Q: What does r²SCAN+SOC give for electrons in Y2Pt2O7 [Fd-3m]?
A: The thermopower at room temperature for a doping level of 1e+18 cm⁻³ is -568 uV/K, the thermopower at room temperature for a doping level of 1e+19 cm⁻³ is -371 uV/K, the thermopower at room temperature for a doping level of 1e+20 cm⁻³ is -184 uV/K and the thermopower at room temperature for a doping level of 1e+21 cm⁻³ is -53 uV/K.

Q: What does PBEsol give for LiMgSc₈Cd₂Zn₄ [P2/m, monoclinic]?
A: The mean atomic volume is 19.6 Å³/atom.

Q: What does r²SCAN+rVV10 give for C₉H₆O₄ [P2₁/c, monoclinic]?
A: The conduction-band effective mass at 13° from the a axis is 5.4 m_e, the effective electron mass in the b direction is 7.8 m_e and the electron effective mass at 13° from the normal to the ab plane is 19 m_e.

Q: What does HSEsol give for BaAl2H2 [P-3m1]?
A: The computed electronic band gap is 0.00 eV.

Task: estimate the r²SCAN+rVV10 result for Cmce Ga(100) on Fm-3m NaI(100).
Answer: shortest film–substrate distance 3.32 Å and interface dipole Δ 0.26 eV

Q: What does vdW-DF-cx give for Au(Pd) (site 2 of 2) in palladium(II) diphosphate [C2/c, monoclinic] (1 of 8 replaced)?
A: The computed largest eigenvalue gap in the neighborhood of the Fermi level is 0.201 eV and the computed HOMO-LUMO gap is 0.201 eV.

Q: What does r2SCAN give for Li₃Pd₄Sb [I4/mmm, tetragonal]?
A: The lightness in the CIE L*a*b* color space is 79, the CIELAB a* is 1, the color parameter b* is 4 and the CIE 1976 a,b chroma is 4.

Measurements on SmPd2Al3 (P6/mmm) find a saturation moment per atom of 0.02667 μB (single crystal, 1.9 K, SQUID magnetometry).
Q: What does r2SCAN give for SmPd₂Al₃ [P6/mmm, hexagonal] (remark: 4f moments left out)?
A: The net magnetic moment μ is 0.00 Bohr magnetons per atom.

Task: estimate the r²SCAN+U result for Cr2VO5 [I41/amd].
Answer: conduction-band density-of-states effective mass 0.90 m_e, conduction band effective density of states Nc at room temperature 2.2e+19 per cm³, splitting between the lowest CB and the next like-spin CB 0.18 eV, absolute energy difference between the majority- and minority-spin conduction band edges 0.53 eV, effective mass of holes 1.1 m_e and hole density-of-states effective mass 0.67 m_e

Q: What does r²SCAN shifted to the HSE06 gap give for Li2PtO3 [C2/m]?
A: The long-wavelength limit of the optical refractive index n∞ is 2.24, the electronic contribution to the dielectric constant is 5.04, the real part of the complex refractive index at 589 nm is 2.32, the long-wavelength Δn is 0.158, the birefringence value (Δn) at λ = 589 nm is 0.179 and the Abbe number (νd) is 21.

Task: estimate the r2SCAN result for MnRuIr₂ [P4/mmm, tetragonal].
Answer: Vzz(Mn) -0.48 ×10²¹ V/m², asymmetry parameter of the electric field gradient at Mn 0.00, modulus of the manganese nuclear quadrupole coupling e²Qq/h 3.84 MHz and frequency of the uppermost Mn NQR line 1.15 MHz

Task: estimate the r2SCAN result for Ti₈Ga₄CN₃ [P-3m1, trigonal].
Answer: worst-axis ρ0λ 31.1 ×10⁻¹⁶ Ω m²

Q: What does r2SCAN give for IrRh₂Zn [I4/mmm, tetragonal]?
A: The near-Fermi-level density of states (DOS, window half-width ≈ 0.2 eV) is 0.662 states/eV per atom, the average band velocity magnitude at EF is 3.906 10⁵ m/s, the intraband plasma frequency ωp (isotropic average) is 4.831 eV, the ħω_p,ab is 5.197 eV, the unscreened plasma frequency along c is 4.000 eV and the (ρλ)_avg over directions is 10.39 10⁻¹⁶ Ω m².

Q: What does r2SCAN give for Ba2Pd4AgSb3 [P-4m2]?
A: The hyperbolic window width is 0.00 eV and the mean imaginary part of the interband dielectric function from 800 to 2500 nm is 22.

Q: What does MEAM (force field) give for Co2MnFe [P4/mmm]?
A: The maximum zone-centre vibrational frequency of the computational cell is 313.9 cm^-1 and the ΔH_mix relative to CoFe (Pm-3m) and CoMn (Pm-3m) is -12.65 meV/atom.

Q: What does r2SCAN give for PdPtF₆ [R-3, rhombohedral] (temp. 300 K)?
A: The ω at 50% κph accumulation is 53 cm^-1 and the ω at 90% κph accumulation is 96 cm^-1.